Simulation summary

compound & space group & case & theory & computed lowest direct band-gap energy E_dir [eV] & lab value \\
\hline
w-BN & P63mc & +3% shear strain between [1-100] and [0001] & HSE03 & 9.628 & BN (hexagonal (h-BN), P63/mmc): smallest direct gap 6.4 eV (film, 300 K, photocurrent spectroscopy) \\